Calculated properties

In the lab, CaGaN (phase not stated) shows a density of 4.268 g/cm³ (tetragonal, X-ray density). We ran r²SCAN on CaGaN (space group P4/nmm) and found that its density is 4.32 g/cm³, its energy relative to competing phases is -12 meV atom⁻¹, its cohesive energy per atom is 4.10 eV atom⁻¹ and its DOS at the Fermi level is 0.14 per eV per atom.

When CrAsTe (space group P2₁3) (300 K) is calculated with r²SCAN, the upper cut-off frequency enclosing 50% of the integrated spectral thermal conductivity κ(ω) is 60 cm-1 and the upper cut-off frequency enclosing 90% of the integrated spectral thermal conductivity κ(ω) is 90 cm-1.

We ran r²SCAN on Hf₂GaAl₃ (space group R3̄m) and found that its minimum Ga–Al interatomic distance is 2.61 Å and its minimum Hf–Al interatomic distance is 3.06 Å.

When Ni₈GeP₂ (space group Immm) is calculated with r²SCAN, the minimum Ni–P interatomic distance is 2.24 Å and the minimum Ni–Ge interatomic distance is 2.36 Å.

When SrPd₄As₂ (space group P4₂/mnm) is calculated with r²SCAN, the bulk elastic modulus is 120 GPa.

We ran r²SCAN on Ca₃BiRu₄O₁₄ (space group R3̄m) and found that its Pugh's ductility index (B/G) is 1.73, its longitudinal wave velocity is 7.06 km s⁻¹, its transverse sound velocity is 4.03 km s⁻¹, its Debye velocity is 4.48 km s⁻¹, its θD is 582 K and its κL,min is 1.6 W/(m K).

We ran r²SCAN on Pd₇B₃ (space group P6₃mc) (remark: metallic, and in good metals electrons carry most of the heat) and found that its Pugh's ductility index (B/G) is 3.36, its longitudinal wave velocity is 5.01 km s⁻¹, its transverse sound velocity is 2.31 km s⁻¹, its Debye velocity is 2.61 km s⁻¹, its θD is 336 K and its κL,min is 1.0 W/(m K).

When Mo₅N₆ (space group P6₃/mcm) is calculated with r2SCAN+rVV10, the density is 8.21 g/cm³, the cohesive energy per atom is 5.88 eV atom⁻¹ and the DOS at the Fermi level is 0.053 per eV per atom.

When the As_Si defect in Hf₁₆.₆₇Si₁₆.₆₇O₆₆.₆₇ glass (mean value for the sites sampled) is calculated with r²SCAN (remark: the same calculation in HSE06 failed its lab check; a learned potential made the glass), the (+1/0) charge transition level above the VBM is 2.70 eV, the (0/-1) charge transition level above the VBM is 1.15 eV and the (+1/-1) charge transition level above the VBM is 1.93 eV.

We ran DD-r2SCANH with spin-orbit coupling on Bi₇Ta₃O₁₈ (space group C2/m) and found that its calculated bandgap energy is 3.66 eV.

We ran HSE on a sheet of CoTeS (space group P3m1) (2 layers) and found that its calculated bandgap energy is 0.00 eV.

We ran r²SCAN on MnFe (102) (space group Pmma) and found that its workfunction is 4.28 eV.

When CaCu5-type YFe₅ (space group P6/mmm) is calculated with GGA-PBEsol, the ρa(300 K) is 19 uOhm cm and the resistivity parallel to c at room temperature is 14 uOhm cm.

When the Mg_Na defect in Rb₂NaHoF₆ (space group I4/m) is calculated with r2SCAN with HSE06 band edges (remark: further charges may be stable), the free-to-bound emission linewidth at room temperature (hole capture in charge state 0) is 0.74 eV.

Experiment gives Nb5Si3 (I4/mcm) a volume of 16.03 Å³/atom (diffraction). When Nb₅Si₃ (space group I4/mcm) is calculated with GGA-PBEsol, the mean atomic volume is 15.8 Å^3/atom.

We ran r2SCAN+rVV10 with HSE06 band edges on monoclinic BiVO₄(010) covered by t-ZrO₂(001) and found that its valence band offset Ev(ZrO₂) − Ev(BiVO₄) is -1.05 eV and its conduction band offset Ec(ZrO₂) − Ec(BiVO₄) is 1.50 eV.

When Sc₃IrZn₈ (space group R3m) is calculated with r²SCAN (remark: metallic, and in good metals electrons carry most of the heat), the Pugh's ductility index (B/G) is 1.63, the longitudinal wave velocity is 5.02 km s⁻¹, the transverse sound velocity is 2.91 km s⁻¹, the Debye velocity is 3.23 km s⁻¹, the θD is 386 K and the κL,min is 0.97 W/(m K).

We ran r2SCAN+U on K₂FeNpO₆ (space group Fm3̄m) and found that its minimum Np–O interatomic distance is 2.02 Å, its minimum Fe–O interatomic distance is 2.03 Å and its minimum K–O interatomic distance is 2.87 Å.

When the (12-32) surface of Au2Al3 (space group P-3m1) is calculated with r²SCAN, the workfunction is 4.38 eV.

When KNH2 (P21/m) is measured, the density is 1.64 g/cm³ (298 K). We ran r2SCAN+rVV10 on KNH₂ (space group P2₁/m) and found that its convex hull distance ΔE_hull is 0.0 meV atom⁻¹, its cohesive energy per atom is 3.05 eV atom⁻¹ and its density is 1.80 g/cm³.

We ran HSE on a N_O-Mg_Zn pair in ZnO (remark: the host may rearrange around Mg_Zn–N_O(+3); the host may rearrange around N_O(+3)) and found that its Eb (Fermi energy at the valence band edge, > 0 is attractive) is -0.19 eV.

When Ba₂SrBi₂ (space group Cmc2₁) is calculated with r2SCAN+rVV10, the rms displacement of Bi along the a axis at 298 K is 0.120 Å, the RMS atomic displacement (Bi, b axis, 298 K) is 0.137 Å and the rms displacement of Bi along c at 298 K is 0.180 Å.

As measured, Bi4O5Br2 (monoclinic, P21) has a band gap of 2.27 eV (powder, nanostructure, UV-Vis diffuse reflectance). When Bi₄O₅Br₂ (space group P2₁) is calculated with r²SCAN, the r2SCAN band gap before spin-orbit correction is 3.12 eV.

We ran r2SCAN+SOC on hole carriers in LiDyS₂ (space group R3̄m) and found that its (S²σ/τ)_max at room temperature is 9.1 ×10¹⁰ W/(m K² s), its (S²σ/τ)_max at T = 600 K is 26 ×10¹⁰ W/(m K² s) and its (S²σ/τ)_max at T = 900 K is 52 ×10¹⁰ W/(m K² s).

We ran r2SCAN+U on Sr₄AmTi₅O₁₅ (space group C2/m) and found that its number of electrons in occupied 6d states per Am atom is 0.9, its occupied Am 6d band centre relative to EF is -5.46 eV, its number of electrons in occupied 5f states per Am atom is 6.7, its occupied Am 5f band centre relative to EF is -0.35 eV, its number of electrons in occupied 3d states per Ti atom is 1.9 and its occupied Ti 3d band centre relative to EF is -5.95 eV.

We ran r²SCAN on La2O2(O2) (space group C2/m) and found that its rms atomic displacement of lanthanum per Cartesian direction at 0 K is 0.032 Å and its rms atomic displacement of oxygen per Cartesian direction at 0 K is 0.060 Å.

We ran r2SCAN+U on Pb3Mn3(TeO6)(PO4)2 (space group P321) and found that its fully spin-polarised energy range at the top of the valence band is 0.21 eV and its opposite-spin conduction band edge above the CBM is 0.01 eV.

When Ti₂GeN (space group R3̄m) is calculated with PET-MAD-S 1.6 (machine-learned potential), the lowest zone-centre optic mode frequency (negative when imaginary) is 131.1 cm-1.

When the (010) surface plane of VO(AsO₄) (space group P2₁/c) is calculated with r²SCAN, the E_surf is 0.09 J m⁻².

We ran r²SCAN on Zr2NiCu3Al2 (space group P3m1) and found that its calculated bandgap energy is 0.00 eV.

Measurements on CrAs (B31 (MnP type), Pnma) find a density of 6.81 g/cm³. We ran r2SCAN+rVV10 on CrAs (space group P63/mmc) and found that its density is 6.38 g/cm³, its cohesive energy per atom is 3.82 eV atom⁻¹ and its DOS at the Fermi level is 0.316 per eV per atom.

We ran HSE on LiReO₄ (space group C2/m) and found that its calculated bandgap energy is 5.45 eV.